Computed values

formula  symmetry  system  functional  remark  result  experimental value
CdHg2Se2Te  Cmc21  (110) surface, 19.8 Å film  MACE-MPA-0 (machine-learned potential)  -  surface energy σ 0.11 J m-2  -
K3Pb2Cl8  P-1  -  r²SCAN+rVV10  -  energy above the convex hull 107 meV atom⁻¹; E_coh 3.16 eV atom⁻¹; crystal density 2.86 g cm⁻³; formation energy with SOC -1.622 eV atom⁻¹  -
C₅H₅NTe₃  #2  -  optPBE-vdW  -  directionally averaged hole effective mass (harmonic mean) 1.056 m₀  -
MoZnO₄  #88  -  r²SCAN  -  directionally averaged hole effective mass (harmonic mean) 3.014 m₀  -
W₂BaP₂  #139  -  r²SCAN  -  density of electronic states at εF 0.43 per eV per atom  -
InRhZr  #62  -  r²SCAN  -  enthalpy of formation -0.70 eV atom⁻¹  -
Cu₂CoSc₂  #139  -  r²SCAN  -  log-log slope of magnetic moment versus volume 1.98; K 107 GPa  -
Cu3TaS3Te  R3m  -  BEEF-vdW  -  directionally averaged hole effective mass (harmonic mean) 0.680 m₀  -
GaNdBaO₄  #19  -  r²SCAN  -  isochoric specific heat capacity (298 K) 0.347 kJ/(kg K)  -
LiCeCl5  C2/c  -  r²SCAN+rVV10 shifted to the HSE06 gap  -  direct absorption edge (α = 1 μm⁻¹) 2.97 eV; calculated E_onset − Eg 0.04 eV; direct absorption edge (α = 10 μm⁻¹) 3.15 eV; 589 nm absorption coefficient due to k-conserving transitions 0.00 per μm; maximum theoretical PV efficiency for a 0.5-micrometer-thick absorber (direct absorption only) 5.0 %  -
Co₃Mn  #187  -  HSE06  -  magnetic moment 2.15 μ_B/atom  Co0.75Mn0.25 (alloy, Fm-3m): saturation moment per atom 0.5 μB (magnetisation)
VInRbCl₆  #163  -  r²SCAN+U+rVV10  -  DOS effective mass md* of the conduction band 1.1 m₀; CB effective density of states at 300 K 2.8e+19 cm⁻³; CB1–CB2 separation within the CBM spin channel 0.03 eV; density of states effective mass of holes 20 m₀; effective density of states at the valence band edge at 300 K 2.2e+21 cm⁻³; separation of the two highest valence bands in the VBM spin channel 0.00 eV  -
Zn₁₁AgMg₁₇  #8  -  r²SCAN  -  average QTAIM atomic volume of Mg 7.8 Å3; average QTAIM atomic volume of Ag 38.1 Å3; average QTAIM atomic volume of Zn 32.6 Å3  -
F-43m CuCl(100) on Pmc21 AlGaN2(100) [wurtzite (11-20)]  -  -  r²SCAN+rVV10 with HSE06 band edges  -  hole barrier from CuCl into AlGaN₂ 0.569 eV; electron barrier from AlGaN₂ into CuCl -1.46 eV  -
InAgNa₂Se₂  #187  -  r²SCAN  -  minimum optical phonon frequency ω_min at the Γ point (imaginary modes negative) -41.87 cm⁻¹  -
TaNaOCl₄  #5  -  r²SCAN+D3(BJ)  -  minimum optical phonon frequency ω_min at the Γ point (imaginary modes negative) 14.73 cm⁻¹; average electronic part of the relative permittivity 3.538; polarization-averaged long-wavelength refractive index 1.881  -
InPd₄  #12  -  r²SCAN  -  R(450 nm) 53 %; R(550 nm) 60 %; R(633 nm) 65 %; R(650 nm) 65 %  -
Al₂S₃  #167  -  r²SCAN  -  isochoric specific heat capacity (298 K) 0.709 kJ/(kg K)  -
C₇H₁₃NO₄  #7  -  r²SCAN+rVV10 shifted to the HSE06 gap  -  refractive index n (λ → ∞) 1.60; optical permittivity ε_opt 2.54; refractive index at 589 nm 1.61; birefringence in the long-wavelength limit 0.083; optical birefringence at 589 nm 0.089; Vd 63  -
monoclinic Ta₂O₅ (110)/tetragonal CuInSe₂ (101) heterojunction, fit 2  -  -  r²SCAN+rVV10 with HSE06 band edges  -  hole barrier from Ta₂O₅ into CuInSe₂ -2.71 eV; electron barrier from CuInSe₂ into Ta₂O₅ 1.23 eV  -
Pd₂TlSe₃  #164  neutral V_Tl, Tl-rich  r²SCAN  -  defect formation energy without geometry optimisation 1.24 eV  -
AlTcSi  #129  -  r²SCAN shifted to the HSE06 gap  -  calculated E_onset − Eg 0.44 eV; direct absorption edge (α = 10 μm⁻¹) 2.39 eV; 589 nm absorption coefficient due to k-conserving transitions 2.8 per μm; maximum theoretical PV efficiency for a 0.5-micrometer-thick absorber (direct absorption only) 19.3 %  -
VTl₃Se₄  #217  (4 1 1) surface plane  r²SCAN  perhaps lowered by a distortion  surface energy σ 0.21 J m-2  -
CdNa₂Cl₂Br₂  #139  -  SOGGA  -  minimum optical phonon frequency ω_min at the Γ point (imaginary modes negative) -74.50 cm⁻¹; average electronic part of the relative permittivity 3.200; polarization-averaged long-wavelength refractive index 1.789; Δn (ne − no) 0.009  -
Np₂LaRb₃O₉  #164  -  r²SCAN  -  DOS effective mass md* of the conduction band 8.3 m₀; CB effective density of states at 300 K 6e+20 cm⁻³; CB1–CB2 separation within the CBM spin channel 0.00 eV; density of states effective mass of holes 39 m₀; effective density of states at the valence band edge at 300 K 6.1e+21 cm⁻³; separation of the two highest valence bands in the VBM spin channel 0.42 eV  -
NiFe₃  #225  double counting: fixed, bands: r2scan, kelvin: 600  r²SCAN+DMFT at 600 K with a fixed double counting, paramagnetic  -  gap in the paramagnetic DMFT spectral function 0.0 eV; largest PM-state long-lived site magnetic moment along one axis calculated with DMFT 2.08 Bohr magnetons; maximum DMFT instantaneous local moment √⟨m_z²⟩ 2.50 Bohr magnetons  -
IrSc₃₂Sb₃₁  #229  -  r²SCAN  -  mean atomic volume 23.5 Å3/atom  -
cubic MnRbCl₃  -  -  r²SCAN+U  -  C11 62.9 GPa; C12 21.2 GPa; C44 18.1 GPa  -
Rb2Te5  C2/m  -  r²SCAN+rVV10  -  closest Te–Te contact distance 2.79 angstrom; first-neighbor distance r(Rb–Te) 3.69 angstrom  -
VNpLiO₆  #2  -  r²SCAN  -  energy above the convex hull 0.0 meV atom⁻¹; E_coh 5.82 eV atom⁻¹; crystal density 4.99 g cm⁻³; formation energy with SOC -2.767 eV atom⁻¹  -
Ga₃NiV₁₂  #47  -  r²SCAN  -  magnetic moment 0.00 μ_B/atom  -
BaZnPF  P4/nmm  (101) surface, ending in P over ZnF, from the bulk band edges  r²SCAN  -  surface EA 3.57 eV  -